{"compound": "GdScO3", "space_group": "Pnma, no. 62", "method": "r²SCAN+rVV10", "cell volume per atom [Å3/atom]": 12.4, "experiment": "volume 12.47 Å³/atom (diffraction)"}